Calculations on Y3Co4Ge4 (I-43m) with DFT-r2SCAN yield a net moment of 0.0 μB per atom.
Calculations on PbPdCl4 (I-4m2) with r2SCAN+rVV10 shifted to the HSE06 gap yield a calculated onset above band gap of 0.74 eV, an onset of direct absorption at 10 per μm of 4.42 eV, a direct absorption at 589 nm of 0.00 per μm and an efficiency of an ideal solar cell 0.5 μm thick by direct absorption of 2.1 %.
Calculations on MgCdGe2As4 (I-4) (calculated at 600 K) with r2SCAN+rVV10 yield a lattice thermal conductivity of 3.8 W/(m K), an isotopically pure lattice thermal conductivity of 3.8 W/(m K), a lattice thermal conductivity in 100 nm grains of 2.1 W/(m K), a lattice thermal diffusivity of 2.3 mm²/s, an isochoric heat capacity of 1.65 MJ/(m³ K) and a heat capacity weighted anharmonic linewidth percent of frequency of 2.1.
Calculations on MgCoPd6 (P4/mmm) with DFT-r2SCAN yield a mean interband ε2 from 800 to 2500 nm of 43.
Calculations on BaSrCl4 (P4/mmm) with DFT-r2SCAN (remark: doubtful) yield a mean electron mass of 0.75 electron masses.
With r2SCAN50, we obtain for BeO (I4/m) ((001)-plane biaxial strain: +1.5%) a calculated band gap of 11.4 eV. In experiments on unstrained BeO (P63mc), the band gap is 10.6 eV.
With DFT-HSE06, we obtain for CuHg2AlS4 (I-42m) an energy of formation of -0.6 eV per atom.
Calculations on Ba5Ta4O15 (P-3m1) (uniaxial strain ∥ [1-100]: +0.8%) with r2SCAN50 yield a volume of 14 Å³ per atom. When unstrained Ba5Ta4O15 (P-3m1) is measured, the volume is 14.23 Å³/atom (diffraction).
Calculations on ZrSnO4 (Cmmm) (under 4 GPa) with DFT-HSE06 yield a volume of 12 Å³ per atom.
With HISS, we obtain for the (110) surface of ScHfRhCo (F-43m) (8.9 Å film) a calculated band gap of 0.0 eV.
Calculations on holes in YSeS (Immm) with r2SCAN with spin–orbit coupling (remark: The undoped crystal's own electrons and holes change the coefficient by 10 μV/K or more up to 10¹⁸ per cm³ at 600 K and up to 10²⁰ at 900 K, and the second set's often at heavier doping and lower temperature too. Those values, of which some even have their sign reversed, hang on the gap, and on giving electrons and holes the same relaxation time. r2SCAN usually makes a gap too narrow. HSE06 gives these bands a gap of 1.24 eV) yield a highest power factor over relaxation time (300 K) of 12 ×10¹⁰ W/(m K² s), a highest power factor over relaxation time (600 K) of 29 ×10¹⁰ W/(m K² s) and a highest power factor over relaxation time (900 K) of 42 ×10¹⁰ W/(m K² s).
With HSE06 with spin–orbit coupling, we obtain for conduction electrons in LiBeBO3 (P-1) a highest power factor over relaxation time (with a coefficient of at least 100 microvolt per K, 300 K) of 3.5 ×10¹⁰ W/(m K² s) and a highest power factor over relaxation time (with a coefficient of at least 100 microvolt per K, 600 K) of 10 ×10¹⁰ W/(m K² s).